First-principles data

compound & space group & system & method & remark & intrinsic resistivity at 300 K [μΩ-cm] & experimental value \\
\hline
praseodymium monosilicide (PrSi) & Pnma & - & DFT-r2SCAN & - & 48.0 & resistivity 102 μΩ cm (293 K) \\
La2InSi & Amm2 & - & DFT-r2SCAN & - & 107.8 & - \\
L21 Au₂HfIn & - & - & PBEsol + spin-orbit coupling & - & 22.0 & - \\
Ga₂Mn & P4/mmm & - & DFT-PBEsol & - & 28.0 & - \\
nickel disilicide (NiSi₂) & Fm3̄m & -2.25% (110) biaxial strain & DFT-r2SCAN & - & 11.2 & unstrained NiSi2 (Fm-3m): resistivity 50 μΩ cm \\
BaRhSi₂ & R3̄m & - & DFT-r2SCAN & - & 56.7 & - \\
Nb₃Sb & Pm3̄n & +2.4% biaxial strain in (110), no Poisson relaxation & DFT-PBEsol & - & 74.2 & unstrained Nb3Sb (Pm-3n): resistivity 70 μΩ cm (single crystal, 295 K, spot-welded leads) \\
CrIr₃ & Pm3̄m & - & DFT-PBEsol & - & 8.4 & - \\
Ir₂Ni & Immm & - & DFT-r2SCAN & - & 11.0 & - \\
CrB-type PtTh & - & - & PBEsol + spin-orbit coupling & - & 18.0 & - \\
AsMo₃ & Pm3̄n & - & DFT-PBEsol & - & 22.7 & - \\
Ni₂Si₂Zr & I4/mmm & uniaxial [001] strain of -0.75% & DFT-PBEsol & - & 12.2 & - \\
B₄ScY & Pmmm & SL with (m, n) = (1, 1) & DFT-PBEsol & - & 12.3 & - \\
B₄Nb₂Ti & Immm & - & DFT-r2SCAN & - & 9.6 & - \\
Au₅Ca & F4̄3m & - & PBEsol + spin-orbit coupling & - & 30.0 & - \\
Mn₅Nb₄Ti & P4/mmm & - & DFT-r2SCAN & - & 6.0 & - \\
MgCu2-type Fe₂Y & - & - & DFT-PBEsol & - & 26.0 & - \\
Pt5AgSi & P4/mmm & - & PBEsol + spin-orbit coupling & - & 17.0 & - \\
Ag₂AlSc & Fm3̄m & - & DFT-r2SCAN & - & 18.0 & - \\
Te₄TiZr & P2/m & - & DFT-r2SCAN & relaxed again to a volume 10% larger than its try's & 154.2 & - \\
scandium monotelluride (ScTe) & P6₃/mmc & - & PBEsol + spin-orbit coupling & - & 69.0 & - \\
BaCuGeIn₂ & I4mm & - & DFT-r2SCAN & - & 21.0 & - \\
CuSb₂Y & P4/nmm & - & PBEsol + spin-orbit coupling & - & 18.0 & - \\
Pr₃Zn₁₁ & Immm & - & DFT-r2SCAN & - & 66.0 & - \\
Cu₂DyIn & Fm3̄m & - & DFT-r2SCAN & - & 17.0 & - \\
Ti3N & R-3c & - & DFT-r2SCAN & - & 81.0 & - \\
Ti2MoPd & P4/mmm & - & DFT-r2SCAN & - & 20.8 & - \\
L12 scandium trialuminide & - & - & DFT-r2SCAN & - & 6.3 & - \\
Sc8InS4 & I4/m & - & DFT-r2SCAN & - & 54.0 & - \\
As₂CaPd₂ & I4/mmm & - & DFT-r2SCAN & - & 27.0 & - \\
Sc3IrZn3Ge2 & P-62m & - & DFT-r2SCAN & - & 52.0 & - \\
Al₃Be₁₇Co₄ & P4̄3m & - & DFT-PBEsol & - & 20.1 & - \\